DFT results

formula & symmetry & method & remark & result & measured \\
\hline
Nb$_4$AlSiC$_2$ & P$\bar{6}$m2 & PBEsol+DMFT & - & electronic specific heat coefficient 5.880 mJ/(mol K²) & - \\
Hf3Ni7As4 & C2/m & r2SCAN & - & E above hull 0.0 meV per atom; cohesive energy (E$_{coh}$) 5.18 eV/atom; total density of states (TDOS) at E$_F$ 0.44 per eV per atom; γ$_{band}$ 14.4 mJ/(mol K²); mass density 10.79 g cm⁻³; formation energy per atom including spin-orbit coupling -0.667 eV/atom & - \\
lanthanum indium telluride (La$_{10}$In$_3$Te$_3$) & P$\bar{6}$2m & r2SCAN & - & E above hull 58 meV per atom; cohesive energy (E$_{coh}$) 4.25 eV/atom; total density of states (TDOS) at E$_F$ 0.82 per eV per atom; γ$_{band}$ 31.0 mJ/(mol K²); mass density 6.50 g cm⁻³; formation energy per atom including spin-orbit coupling -0.918 eV/atom & - \\
Co3PtNi2 & C2/m & PBEsol+DMFT & - & electronic specific heat coefficient 129.42 mJ/(mol K²) & - \\
Sc2Mg3In & Fmmm & r2SCAN & - & E above hull 58 meV per atom; cohesive energy (E$_{coh}$) 2.78 eV/atom; total density of states (TDOS) at E$_F$ 0.69 per eV per atom; γ$_{band}$ 9.78 mJ/(mol K²); mass density 3.37 g cm⁻³ & - \\
amorphous C78H22 at 1.914 g/cm³ & - & r2SCAN+rVV10 & a learned potential made the glass & phonon contribution to the entropy at 300 K 0.690 k_B per atom; E$_{ZPE}$ 194 meV per atom & - \\
barium iron gallium oxide (Ba$_3$Fe$_2$GaO$_9$) & P$\bar{3}$m1 & r2SCAN+U & - & E above hull 94 meV per atom; total density of states (TDOS) at E$_F$ 0.32 per eV per atom; γ$_{band}$ 11.2 mJ/(mol K²); mass density 6.57 g cm⁻³ & - \\
indium iodide (In$_5$I$_6$) & C2/m & r2SCAN+rVV10 & - & E above hull 79 meV per atom; cohesive energy (E$_{coh}$) 2.46 eV/atom; total density of states (TDOS) at E$_F$ 0.34 per eV per atom; γ$_{band}$ 8.8 mJ/(mol K²); mass density 5.05 g cm⁻³; formation energy per atom including spin-orbit coupling -0.449 eV/atom & - \\
Ta-Ga-Al-Sn compound Ta$_5$GaAlSn & Fmmm & r2SCAN & - & E above hull 23 meV per atom; cohesive energy (E$_{coh}$) 6.41 eV/atom; total density of states (TDOS) at E$_F$ 0.58 per eV per atom; γ$_{band}$ 10.88 mJ/(mol K²); mass density 13.32 g cm⁻³; formation energy per atom including spin-orbit coupling -0.238 eV/atom & - \\
La-In-Ga compound LaInGa & Imma & r2SCAN & - & E above hull 51 meV per atom; cohesive energy (E$_{coh}$) 3.75 eV/atom; total density of states (TDOS) at E$_F$ 0.47 per eV per atom; γ$_{band}$ 3.33 mJ/(mol K²); mass density 6.66 g cm⁻³ & - \\
Mg4RhPd2Au & R-3m & r2SCAN & - & E above hull 24 meV per atom; cohesive energy (E$_{coh}$) 3.62 eV/atom; total density of states (TDOS) at E$_F$ 0.42 per eV per atom; γ$_{band}$ 7.84 mJ/(mol K²); mass density 8.02 g cm⁻³; formation energy per atom including spin-orbit coupling -0.637 eV/atom & - \\
zirconium niobium selenide (ZrNbSe$_4$) & C2/m & r2SCAN+rVV10 & - & E above hull 60 meV per atom; cohesive energy (E$_{coh}$) 5.16 eV/atom; total density of states (TDOS) at E$_F$ 0.40 per eV per atom; γ$_{band}$ 5.70 mJ/(mol K²); mass density 5.85 g cm⁻³ & - \\
La2Cu2Sn3 & Cmcm & r2SCAN & - & E above hull 28 meV per atom; cohesive energy (E$_{coh}$) 4.24 eV/atom; total density of states (TDOS) at E$_F$ 0.24 per eV per atom; γ$_{band}$ 3.99 mJ/(mol K²); mass density 7.42 g cm⁻³; formation energy per atom including spin-orbit coupling -0.612 eV/atom & - \\
cobalt nickel sulfide (CoNi$_5$S$_8$) & F$\bar{4}$3m & PBEsol+DMFT & - & electronic specific heat coefficient 31.64 mJ/(mol K²) & - \\
lanthanum copper cobalt oxide (LaCu$_3$Co$_4$O$_{12}$) & Im$\bar{3}$ & r2SCAN+U & - & C$_v$(50 K) 22 J/(mol K); C$_v$(100 K) 106 J/(mol K); C$_v$(200 K) 262 J/(mol K); C$_v$(298 K) 356 J/(mol K); C$_v$(600 K) 454 J/(mol K); C$_v$(1000 K) 482 J/(mol K) & - \\
silver bismuth zinc oxide (AgBiZnO$_4$) & Imma & r2SCAN & - & phonon entropy S$_{ph}$(50 K) 23.8 J/(mol K); phonon entropy S$_{ph}$(100 K) 63.0 J/(mol K); phonon entropy S$_{ph}$(200 K) 132.3 J/(mol K); phonon entropy S$_{ph}$(298 K) 186.9 J/(mol K); phonon entropy S$_{ph}$(600 K) 297.5 J/(mol K); phonon entropy S$_{ph}$(1000 K) 384.3 J/(mol K) & - \\
Sr-Ag-Zn-Sn compound Sr$_2$AgZn$_4$Sn$_3$ & P$\bar{4}$m2 & r2SCAN & - & E above hull 19 meV per atom; cohesive energy (E$_{coh}$) 2.60 eV/atom; total density of states (TDOS) at E$_F$ 0.30 per eV per atom; γ$_{band}$ 7.0 mJ/(mol K²); mass density 6.44 g cm⁻³; formation energy per atom including spin-orbit coupling -0.384 eV/atom & - \\
WZ gallium arsenide (GaAs) & - & PBEsol & - & S at 298.15 K 66.52 J/(mol K) & Ga0.5As0.5 (alloy, F-43m): standard entropy 32.09 J/(mol K) (298 K, handbook value) \\
Sc4GeTe3 & Cmmm & r2SCAN & - & C$_v$(50 K) 67.2 J/(mol K); C$_v$(100 K) 136.8 J/(mol K); C$_v$(200 K) 179.2 J/(mol K); C$_v$(298 K) 190.4 J/(mol K); C$_v$(600 K) 196.8 J/(mol K); C$_v$(1000 K) 198.4 J/(mol K) & - \\
rhodium boride (Rh$_2$B$_3$) & P6$_3$/mmc & PBEsol+DMFT & - & electronic specific heat coefficient 5.165 mJ/(mol K²) & - \\
tantalum nitride (Ta$_5$N$_6$) & P6$_3$/mcm & r2SCAN & - & V(300 K) 11.12 Å³ per atom; density ρ at T = 300 K 13.42 g cm⁻³; static bulk modulus 309 GPa; modulus of hydrostatic compression at a temperature of 0 K 303 GPa; modulus of hydrostatic compression at a temperature of 300 K 300 GPa; heat capacity C$_p$ at 300 K 208 J/(mol K) & volume 10.92 Å³/atom (diffraction), bulk modulus 287 GPa (powder, synchrotron XRD in a diamond anvil cell to 41 GPa) \\
praseodymium chromium germanide (PrCrGe$_3$) & P6$_3$/mmc & r2SCAN & - & E above hull 46 meV per atom; total density of states (TDOS) at E$_F$ 0.24 per eV per atom; γ$_{band}$ 2.90 mJ/(mol K²); mass density 7.00 g cm⁻³; μ$_{net}$ without 4f moments 0.00 μB per formula unit & - \\
Sr-Pd-Sn compound SrPdSn$_4$ & Cmcm & r2SCAN & - & E above hull 66 meV per atom; cohesive energy (E$_{coh}$) 3.58 eV/atom; total density of states (TDOS) at E$_F$ 0.46 per eV per atom; γ$_{band}$ 6.48 mJ/(mol K²); mass density 7.14 g cm⁻³; formation energy per atom including spin-orbit coupling -0.423 eV/atom & - \\
Ba-Zn-Sn compound Ba$_2$Zn$_3$Sn & Fmmm & r2SCAN & - & E above hull 87 meV per atom; cohesive energy (E$_{coh}$) 2.35 eV/atom; total density of states (TDOS) at E$_F$ 0.43 per eV per atom; γ$_{band}$ 6.12 mJ/(mol K²); mass density 5.40 g cm⁻³; formation energy per atom including spin-orbit coupling -0.395 eV/atom & - \\